According to DFT (PBEsol), rhombohedral In$_2$Al$_2$PSb$_3$ [R3m, No. 160] (-2% biaxial strain in the (0001) plane) (remark: without LO-TO splitting) has a top optical phonon of 408 cm⁻¹. At the HSE06 hybrid DFT level, tetragonal Cu$_2$ZnBr$_4$ [P$\bar{4}$2m, No. 111] (at 1.5 GPa) (remark: without LO-TO splitting) shows a top optical phonon of 213 cm⁻¹. According to r²SCAN+U+rVV10, rhombohedral NiCo$_3$O$_8$ [R$\bar{3}$m, No. 166] (remark: without LO-TO splitting) has a top optical phonon of 651 cm⁻¹. According to PET-OMat-S (machine-learned potential), monoclinic NiTlTe [C2/m, No. 12] (remark: without LO-TO splitting) has a top optical phonon of 245 cm⁻¹. According to r2SCAN meta-GGA, parawollastonite (CaSiO$_3$) [P2$_1$/c, No. 14] (remark: without LO-TO splitting) has a top optical phonon of 1133 cm⁻¹. According to r2SCAN meta-GGA, Zr5Al3N [P63/mcm] (remark: without LO-TO splitting) has a top optical phonon of 570 cm⁻¹. According to r2SCAN meta-GGA, rhombohedral Ni3Se2 [R32] (remark: without LO-TO splitting) has a top optical phonon of 274 cm⁻¹. At the r²SCAN+rVV10 level, monoclinic NdSe$_2$ [P2$_1$/c, No. 14] (remark: without LO-TO splitting) shows a top optical phonon of 210 cm⁻¹. According to DFT (PBEsol), orthorhombic CGe$_3$Si$_6$ [Imm2, No. 44] (remark: without LO-TO splitting) has a top optical phonon of 519 cm⁻¹. According to r2SCAN meta-GGA, trigonal Cs$_2$Al$_2$Sb$_2$O$_7$ [P$\bar{3}$m1, No. 164] (remark: without LO-TO splitting) has a top optical phonon of 1018 cm⁻¹. At the HISS level, cubic Pd$_2$AgZn [Fm$\bar{3}$m, No. 225] (at 12 GPa) (remark: without LO-TO splitting) shows a top optical phonon of 227 cm⁻¹. At the DFT (PBEsol) level, cubic Sr$_6$HfO$_8$ [Fm$\bar{3}$m, No. 225] (remark: without LO-TO splitting) shows a top optical phonon of 572 cm⁻¹. At the DFT (PBEsol) level, trigonal Mg$_2$Cd$_4$S$_3$Se$_3$ [P3m1, No. 156] (at 3 GPa) (remark: without LO-TO splitting) shows a top optical phonon of 382 cm⁻¹. At the r2SCAN meta-GGA level, rhombohedral Sc$_4$Au$_3$Tl [R$\bar{3}$m, No. 166] (at 3 GPa) (remark: without LO-TO splitting) shows a top optical phonon of 218 cm⁻¹. At the SevenNet-l3i5 (machine-learned potential) level, tetragonal Zn$_5$Cu$_4$ [I4/mmm, No. 139] (at 8 GPa) (remark: doubtful: it relaxed to a cell whose proportions differ from the given one's by over 8%; without LO-TO splitting) shows a top optical phonon of 220 cm⁻¹. At the PET-MAD-S 1.6 (machine-learned potential) level, tetragonal Cu$_3$AlS$_4$ [I$\bar{4}$2m, No. 121] (+2.25% uniaxial strain along [001], other dimensions held) (remark: without LO-TO splitting) shows a top optical phonon of 416 cm⁻¹. At the GFN1-xTB (tight binding) level, tetragonal Al$_3$PAs$_2$ [I$\bar{4}$m2, No. 119] (on the lattice of Ga3PAs2) (remark: without LO-TO splitting) shows a top optical phonon of 355 cm⁻¹. According to HSE12, Lu [P63/mmc] (+3% biaxial strain in the (11-20) plane) (remark: without LO-TO splitting) has a top optical phonon of 110 cm⁻¹. At the DFT (PBEsol) level, BaSrAsBr [R3m] (remark: without LO-TO splitting) shows a top optical phonon of 161 cm⁻¹. According to r2SCAN meta-GGA, orthorhombic NbNiSi [Pnma, No. 62] (remark: without LO-TO splitting) has a top optical phonon of 424 cm⁻¹. At the HSE06 hybrid DFT level, orthorhombic Co$_2$N [Pnnm, No. 58] (+5.4% shear strain between [010] and [100]) (remark: without LO-TO splitting) shows a top optical phonon of 700 cm⁻¹. According to PET-OMAD-S (machine-learned potential), monoclinic AlIn$_3$P$_3$As [Pm, No. 6] (remark: without LO-TO splitting) has a top optical phonon of 394 cm⁻¹. According to r2SCAN meta-GGA, tetragonal YZnAsO [P4/nmm, No. 129] (remark: without LO-TO splitting) has a top optical phonon of 507 cm⁻¹. In the lab, MgS (Fm-3m) shows a highest zone-centre phonon of 240 cm⁻¹ (infrared spectroscopy). According to r2SCAN meta-GGA, hexagonal MgS [P6$_3$mc, No. 186] (remark: without LO-TO splitting) has a top optical phonon of 419 cm⁻¹.